First-principles data

DFT (r2SCAN) run on Hf2 N3 Ti1 in P63/mmc finished: modulus of rigidity (G) = 151.2 GPa, modulus of elasticity = 382 GPa
r2SCAN+rVV10 run on Au1 La5 S4 in C2/m finished: elastic tensor component C11 = 115 GPa, elastic tensor component C12 = 70.8 GPa, elastic tensor component C13 = 53.3 GPa, elastic tensor component C22 = 120 GPa, elastic tensor component C23 = 46.8 GPa, elastic tensor component C33 = 133 GPa
DFT (r2SCAN) run on Bi1 Sc6 Se4 in Cmcm finished: electric field gradient (EFG) V_zz at bismuth nuclei = -22.4 ×10²¹ V/m², η_Q(Bi) = 0.90, Bi quadrupolar coupling constant C_Q (absolute value) = 229 MHz, highest Bi NQR frequency = 35.5 MHz
DFT-PBEsol run on Ir3PtAg in R3m, at 2.5 GPa finished: volume = 14.6 Å³/atom
DFT-PBEsol run on N1 Ti1 V1 in P4/mmm finished: lowest optical-branch frequency at the BZ center (negative for an imaginary mode) = 220.8 cm-1
r2SCAN+rVV10 run on Cs1 Li3 Np2 S6 in C2/m finished: calculated minimum direct band gap = 1.03 eV, calculated energy gap including spin-orbit interaction = 0.76 eV
DFT (r2SCAN) run on Ga4 Ho1 Ti2 in I4/mmm (remark: metallic, and in good metals electrons carry most of the heat) finished: ratio of bulk to shear moduli (K/G) = 1.65, v_l = 5.07 km s⁻¹, transverse speed of sound = 2.94 km s⁻¹, average elastic wave velocity v_m = 3.26 km s⁻¹, Θ_D = 374 K, κ_ph,min = 0.90 W m⁻¹ K⁻¹
DFT (r2SCAN) run on Ga3 Ir1 Zr2 in Cm finished: nearest-neighbour Ir–Ga distance = 2.47 Å, NN Ga–Ga separation = 2.53 Å, nearest-neighbour Zr–Ir distance = 2.83 Å, nearest-neighbour Zr–Ga distance = 2.87 Å
DFT (r2SCAN) run on Ga2 La1 in P6/mmm, -1% strain applied along the [1-100] axis finished: cell length a = 4.264 Å, unit cell dimension c = 4.504 Å, volumetric mass density = 6.478 g/cc, average nearest-neighbor distance ⟨d_NN⟩ = 2.750 Å, shortest Ga–X distance (X in the first shell) = 2.461 Å, longest Ga bond length in the first coordination shell = 2.473 Å; vs expt.: unstrained Ga2 La1 (P6/mmm): a = 4.32, c = 4.416 Å (diffraction)
r2SCAN+rVV10 run on Ga1 Sb1 Y2 in Cmcm finished: Sb 5s orbital occupancy per atom = 1.5, antimony 5s band centre (filled states only, Fermi level at zero) = -9.36 eV, Sb 5p orbital occupancy per atom = 3.9, antimony 5p band centre (filled states only, Fermi level at zero) = -2.49 eV
DFT (r2SCAN) run on Gd3InO in Pm-3m finished: total magnetic moment per atom = 0.00 μ_B/atom
DFT (r2SCAN) run on Cs2NaVO4 in P21/m finished: ratio of bulk to shear moduli (K/G) = 2.18, v_l = 3.66 km s⁻¹, transverse speed of sound = 1.95 km s⁻¹, average elastic wave velocity v_m = 2.18 km s⁻¹, Θ_D = 242 K, κ_ph,min = 0.58 W m⁻¹ K⁻¹
DFT (r2SCAN) run on Rh3 Zn2 Zr3 in P63/mcm finished: ΔH_f = -0.67 eV per atom
DFT (r2SCAN) run on Ir1 Y3 in Pnma, (010) surface, terminated by Y over YIr finished: surface energy = 1.02 J/m^2
DFT (r2SCAN) run on platinum contact on GaN, Pt(001)/GaN(0001), with antimony on the nitrogen site at the interface, areal density 1.42 × 10¹⁴ cm⁻² (remark: a nearly equal site gives another shift; the reference site may not be converged; a lone dopant may differ; an idealized interface; this method failed its lab check on Si and Ge) finished: segregation energy E_seg from the GaN interior = -4.28 eV
DFT (r2SCAN) run on Al8 In3 Mo1 Sb12 in P1, (101) surface finished: surface energy = 0.56 J/m^2
r2SCAN+rVV10 run on amorphous 86.9Ta2O5·13.1SiO2 (remark: a learned potential made the glass) finished: gravimetric density = 7.032 g/cc, modulus of elasticity = 85.350 GPa, average cation coordination number = 5.381, average distance between bonded atoms = 1.928 Å, formation energy E_f = -3.011 eV per atom
r2SCAN with HSE06 band edges run on I3 Nd1 O9 in P21/c, interstitial lithium atom, μ_i fixed by the host's decomposition phases (remark: further charges may be stable) finished: defect formation energy at the valence band maximum (q = +1) = -1.28 eV
DFT (r2SCAN) run on C1 Cl1 Na1 O2 in C2/m finished: Cl quadrupolar coupling constant C_Q (absolute value) = 2.51 MHz, highest Cl NQR frequency = 1.26 MHz
r2SCAN+rVV10 run on Au2 Ba1 F12 in P1 finished: Ba 5p orbital occupancy per atom = 6.0, centre of gravity of the occupied Ba 5p states with respect to the top of the valence band = -9.53 eV, Au 5d orbital occupancy per atom = 7.9, centre of gravity of the occupied Au 5d states with respect to the top of the valence band = -5.22 eV, F 2p orbital occupancy per atom = 5.5, centre of gravity of the occupied F 2p states with respect to the top of the valence band = -2.33 eV
DFT (r2SCAN) run on Au1 Ca4 Pt2 in R-3m finished: bulk resistivity times mean free path along the axis where the product is largest = 26.8 ×10⁻¹⁶ Ω m²
DFT (r2SCAN) run on PdPtCu2 in Cmmm finished: mean Bader charge on palladium atoms = -0.19 e, mean Bader charge on platinum atoms = -0.48 e, mean Bader charge on copper atoms = 0.34 e
r2SCAN shifted to the HSE06 gap run on CaMg2WO6 in R3 finished: photon energy at which the direct absorption coefficient reaches 1 μm⁻¹ = 4.95 eV, calculated absorption onset energy minus bandgap = 0.02 eV, photon energy at which the direct absorption coefficient reaches 10 μm⁻¹ = 4.99 eV, linear absorption coefficient (direct transitions, 589 nm) = 0.00 per μm, ideal PCE at 0.5 μm absorber thickness (direct transitions only) = 0.0 %
r2SCAN with HSE06 band edges run on As1 Cu1 Ge1 S1 in R3m, antisite germanium on the copper sublattice, at the defect's most favorable μ limit (remark: further charges may be stable) finished: energy of defect formation with the Fermi level at the gap centre = 1.77 eV